Calculated properties

r2SCAN run on gold indium selenide AuInSe2 (space group No. 84), (101)-oriented surface finished: surface energy = 0.28 J/m²
PBEsol run on Na4LiI5 (space group R-3m) finished: electron effective mass = 0.26 electron masses
r²SCAN+rVV10 run on francium molybdenum copper iodide Fr2MoCuI6 (space group No. 225), at p = 0.5 GPa (remark: not the ground state) finished: volume = 36.5 Å³ per atom
HSE12s run on Ti2GeC (space group No. 160) finished: calculated band gap = 0.00 eV; vs expt.: Ti2GeC (P63/mmc): band gap 0 eV (a metal, no gap)
r²SCAN+D4 run on Bi2GeTe4 (space group No. 166) finished: formation energy = -0.19 eV per atom; vs expt.: formation enthalpy -114 kJ/mol
rVV10 run on SrPbCl2I2 (space group P-1) finished: elastic Debye temperature = 125.6 K
r²SCAN+U run on bismuth nickel oxide BiNiO3 (space group No. 146) finished: nearest neighbours (Ni–O) = 2.03 Å, nearest neighbours (Bi–O) = 2.13 Å
r2SCAN run on HfZrTiPd4As4 (space group No. 6), at a temperature of 600 K finished: median free path (heat carriers) = 24 nm, median speed (heat carriers) = 2.3 km/s, median lifetime (heat carriers) = 8.4 ps